When Ca1 P2 Zr1 (R-3m, no. 166) is calculated with r2SCAN meta-GGA, the lowest zone-center optical phonon frequency (negative if imaginary) is 142.1 cm-1, the average linear CTE at 300 K is 9.999 ×10⁻⁶ K⁻¹, the α⊥c(300 K) is 10.03 ×10⁻⁶ K⁻¹, the linear thermal expansion coefficient parallel to the c axis at 300 K is 9.945 ×10⁻⁶ K⁻¹, the Grüneisen γ(300 K) is 1.462 and the heat capacity at constant pressure (300 K) is 91.80 J/(mol K).
We ran DFT (PBEsol) on ordered CaS0.8Se0.2 (I4/mmm, no. 139) and found that its lowest zone-center optical phonon frequency (negative if imaginary) is 64.31 cm-1, its average linear CTE at 300 K is 13.34 ×10⁻⁶ K⁻¹, its Grüneisen γ(300 K) is 1.419, its heat capacity at constant pressure (300 K) is 47.16 J/(mol K) and its entropy at 298.15 K is 60.22 J/(mol K).
We ran DFT-LDA on hcp lead (Pb) (P63/mmc, no. 194) (C2/m symmetry prior to optimization) and found that its lowest zone-center optical phonon frequency (negative if imaginary) is 27.49 cm-1, its average linear CTE at 300 K is 24.58 ×10⁻⁶ K⁻¹, its α⊥c(300 K) is 25.11 ×10⁻⁶ K⁻¹, its linear thermal expansion coefficient parallel to the c axis at 300 K is 23.52 ×10⁻⁶ K⁻¹, its Grüneisen γ(300 K) is 2.735 and its heat capacity at constant pressure (300 K) is 26.69 J/(mol K). Measurements on Pb (Fm-3m) find a linear thermal expansion coefficient of 28.9 10⁻⁶/K (293 K), a linear thermal expansion coefficient of 29.3 10⁻⁶/K (milled) and a Grüneisen parameter of 2.77 (293 K). Measurements on Pb (fcc, Fm-3m) find a linear thermal expansion coefficient of 29.3 10⁻⁶/K (293 K) and a heat capacity of 26.9 J/(mol K) (293 K).
We ran DFT (PBEsol) on F1 La1 Te1 (P-6m2, no. 187) and found that its lowest zone-center optical phonon frequency (negative if imaginary) is 113.9 cm-1, its average linear CTE at 300 K is 12.93 ×10⁻⁶ K⁻¹, its α⊥c(300 K) is 13.20 ×10⁻⁶ K⁻¹, its linear thermal expansion coefficient parallel to the c axis at 300 K is 12.40 ×10⁻⁶ K⁻¹, its Grüneisen γ(300 K) is 1.752 and its heat capacity at constant pressure (300 K) is 72.36 J/(mol K).
When Al2B3N4P (Imm2) is calculated with PET-OMAD-S (machine-learned potential), the lowest zone-center optical phonon frequency (negative if imaginary) is 198.5 cm-1, the average linear CTE at 300 K is 3.230 ×10⁻⁶ K⁻¹, the Grüneisen γ(300 K) is 0.843, the heat capacity at constant pressure (300 K) is 138.2 J/(mol K) and the entropy at 298.15 K is 92.24 J/(mol K).
We ran DFT (PBEsol) on ordered ZnS0.25Se0.75 (P-4m2, no. 115) and found that its lowest zone-center optical phonon frequency (negative if imaginary) is 53.69 cm-1, its average linear CTE at 300 K is 7.091 ×10⁻⁶ K⁻¹, its Grüneisen γ(300 K) is 0.804, its heat capacity at constant pressure (300 K) is 47.02 J/(mol K) and its entropy at 298.15 K is 68.98 J/(mol K).
We ran DFT (PBEsol) on ordered Al0.75Ga0.25P0.25As0.75 (R3m, no. 160) and found that its lowest zone-center optical phonon frequency (negative if imaginary) is 58.77 cm-1, its average linear CTE at 300 K is 4.434 ×10⁻⁶ K⁻¹, its α⊥c(300 K) is 4.604 ×10⁻⁶ K⁻¹, its linear thermal expansion coefficient parallel to the c axis at 300 K is 4.092 ×10⁻⁶ K⁻¹, its Grüneisen γ(300 K) is 0.602 and its heat capacity at constant pressure (300 K) is 44.16 J/(mol K).
We ran DFT (PBEsol) on Ga1 In2 N3 (P-3m1, no. 164) and found that its lowest zone-center optical phonon frequency (negative if imaginary) is 105.5 cm-1, its average linear CTE at 300 K is 14.23 ×10⁻⁶ K⁻¹, its α⊥c(300 K) is 15.07 ×10⁻⁶ K⁻¹, its linear thermal expansion coefficient parallel to the c axis at 300 K is 12.56 ×10⁻⁶ K⁻¹, its Grüneisen γ(300 K) is 2.690 and its heat capacity at constant pressure (300 K) is 130.62 J/(mol K).
We ran DFT (PBEsol) on antiperovskite Cr3GaN (Pm-3m) and found that its lowest zone-center optical phonon frequency (negative if imaginary) is 101.3 cm-1, its average linear CTE at 300 K is 7.104 ×10⁻⁶ K⁻¹, its Grüneisen γ(300 K) is 1.714, its heat capacity at constant pressure (300 K) is 106.80 J/(mol K) and its entropy at 298.15 K is 117.95 J/(mol K).
When ordered NbW0.5Mo0.5 (F-43m, no. 216) is calculated with PET-OMAD-S (machine-learned potential), the lowest zone-center optical phonon frequency (negative if imaginary) is 163.6 cm-1, the average linear CTE at 300 K is 5.832 ×10⁻⁶ K⁻¹, the Grüneisen γ(300 K) is 1.540, the heat capacity at constant pressure (300 K) is 47.40 J/(mol K) and the entropy at 298.15 K is 63.70 J/(mol K).
We ran r2SCAN meta-GGA on Cu1 Ga1 Mg2 S4 (I-42m, no. 121) and found that its lowest zone-center optical phonon frequency (negative if imaginary) is 89.64 cm-1, its average linear CTE at 300 K is 6.815 ×10⁻⁶ K⁻¹, its Grüneisen γ(300 K) is 0.805, its heat capacity at constant pressure (300 K) is 177.52 J/(mol K) and its entropy at 298.15 K is 221.36 J/(mol K).
When ordered CdSiP1.5As0.5 (C2, no. 5) is calculated with DFT (PBEsol), the lowest zone-center optical phonon frequency (negative if imaginary) is 56.96 cm-1, the average linear CTE at 300 K is 4.621 ×10⁻⁶ K⁻¹, the Grüneisen γ(300 K) is 0.654, the heat capacity at constant pressure (300 K) is 87.04 J/(mol K) and the entropy at 298.15 K is 114.04 J/(mol K).
When GeSi5 (Imm2) is calculated with r2SCAN meta-GGA, the lowest zone-center optical phonon frequency (negative if imaginary) is 126.1 cm-1, the average linear CTE at 300 K is 3.275 ×10⁻⁶ K⁻¹, the Grüneisen γ(300 K) is 0.559, the heat capacity at constant pressure (300 K) is 121.92 J/(mol K) and the entropy at 298.15 K is 123.30 J/(mol K).
We ran r2SCAN meta-GGA on Mn2 Mo1 Si1 (Fm-3m, no. 225) and found that its lowest zone-center optical phonon frequency (negative if imaginary) is 217.9 cm-1, its average linear CTE at 300 K is 6.493 ×10⁻⁶ K⁻¹, its Grüneisen γ(300 K) is 1.807, its heat capacity at constant pressure (300 K) is 88.60 J/(mol K) and its entropy at 298.15 K is 87.76 J/(mol K).
We ran PET-OMAD-S (machine-learned potential) on 4H-SiC (P63mc) (started as P63mc) and found that its lowest zone-center optical phonon frequency (negative if imaginary) is 186.1 cm-1, its average linear CTE at 300 K is 2.358 ×10⁻⁶ K⁻¹, its α⊥c(300 K) is 2.021 ×10⁻⁶ K⁻¹, its linear thermal expansion coefficient parallel to the c axis at 300 K is 3.032 ×10⁻⁶ K⁻¹, its Grüneisen γ(300 K) is 0.686 and its heat capacity at constant pressure (300 K) is 27.42 J/(mol K). In the lab, it shows a linear thermal expansion coefficient of 4 10⁻⁶/K (4H), a linear thermal expansion coefficient of 4.2 10⁻⁶/K (4H, in the basal plane), a linear thermal expansion coefficient of 4.16 10⁻⁶/K (4H, along c) and a heat capacity of 27.6 J/(mol K) (4H, 298 K). In the lab, SiC (phase not stated) shows a Grüneisen parameter of 0.76 (high-temperature value, thermal expansion).
We ran DFT (PBEsol) on Ba2AlTaO6 (P4/mmm) and found that its lowest zone-center optical phonon frequency (negative if imaginary) is 106.0 cm-1, its average linear CTE at 300 K is 8.821 ×10⁻⁶ K⁻¹, its Grüneisen γ(300 K) is 1.721, its heat capacity at constant pressure (300 K) is 203.8 J/(mol K) and its entropy at 298.15 K is 215.6 J/(mol K).
We ran DFT (PBEsol) on Au1 Bi1 Sn1 (F-43m, no. 216) and found that its lowest zone-center optical phonon frequency (negative if imaginary) is 88.37 cm-1, its average linear CTE at 300 K is 15.50 ×10⁻⁶ K⁻¹, its Grüneisen γ(300 K) is 2.252, its heat capacity at constant pressure (300 K) is 76.98 J/(mol K) and its entropy at 298.15 K is 155.58 J/(mol K).
When Hf4BN3 (Pm-3m) is calculated with DFT (PBEsol), the lowest zone-center optical phonon frequency (negative if imaginary) is 150.4 cm-1, the average linear CTE at 300 K is 6.137 ×10⁻⁶ K⁻¹, the Grüneisen γ(300 K) is 1.750, the heat capacity at constant pressure (300 K) is 157.60 J/(mol K) and the entropy at 298.15 K is 168.16 J/(mol K).
When HfPb2GeO8 (Cmm2) is calculated with DFT (PBEsol), the lowest zone-center optical phonon frequency (negative if imaginary) is 65.73 cm-1, the average linear CTE at 300 K is 4.177 ×10⁻⁶ K⁻¹, the Grüneisen γ(300 K) is 0.832, the heat capacity at constant pressure (300 K) is 236.4 J/(mol K) and the entropy at 298.15 K is 255.0 J/(mol K).
We ran PET-OMAD-S (machine-learned potential) on Cu3Al (I4/mmm) and found that its lowest zone-center optical phonon frequency (negative if imaginary) is 138.8 cm-1, its average linear CTE at 300 K is 21.15 ×10⁻⁶ K⁻¹, its Grüneisen γ(300 K) is 2.669, its heat capacity at constant pressure (300 K) is 97.76 J/(mol K) and its entropy at 298.15 K is 123.20 J/(mol K). Experiment gives Cu3Al (phase not stated) a heat capacity of 96.4 J/(mol K) (298 K).
When ordered AlP0.25As0.5Sb0.25 (Pmm2, no. 25) is calculated with PET-OMAD-S (machine-learned potential), the lowest zone-center optical phonon frequency (negative if imaginary) is 65.33 cm-1, the average linear CTE at 300 K is 3.897 ×10⁻⁶ K⁻¹, the Grüneisen γ(300 K) is 0.495, the heat capacity at constant pressure (300 K) is 44.08 J/(mol K) and the entropy at 298.15 K is 55.90 J/(mol K).
We ran PET-OMAD-S (machine-learned potential) on Ag1 Pd1 Y2 (Fm-3m, no. 225) and found that its lowest zone-center optical phonon frequency (negative if imaginary) is 67.27 cm-1, its average linear CTE at 300 K is 14.12 ×10⁻⁶ K⁻¹, its Grüneisen γ(300 K) is 1.890, its heat capacity at constant pressure (300 K) is 99.84 J/(mol K) and its entropy at 298.15 K is 180.08 J/(mol K).
We ran DFT (PBEsol) on C2 Hf1 Ta1 (P4/mmm, no. 123) and found that its lowest zone-center optical phonon frequency (negative if imaginary) is 162.2 cm-1, its average linear CTE at 300 K is 5.380 ×10⁻⁶ K⁻¹, its α⊥c(300 K) is 5.467 ×10⁻⁶ K⁻¹, its linear thermal expansion coefficient parallel to the c axis at 300 K is 5.206 ×10⁻⁶ K⁻¹, its Grüneisen γ(300 K) is 1.805 and its heat capacity at constant pressure (300 K) is 75.20 J/(mol K). Measurements on C2 Hf1 Ta1 (alloy, Fm-3m) find a linear thermal expansion coefficient of 7.41 10⁻⁶/K (95.7% dense, 298 to 2273 K).
We ran DFT (PBEsol) on Al3 La1 Pd2 (P6/mmm, no. 191) and found that its lowest zone-center optical phonon frequency (negative if imaginary) is 112.6 cm-1, its average linear CTE at 300 K is 11.53 ×10⁻⁶ K⁻¹, its Grüneisen γ(300 K) is 1.845, its heat capacity at constant pressure (300 K) is 144.00 J/(mol K) and its entropy at 298.15 K is 200.10 J/(mol K).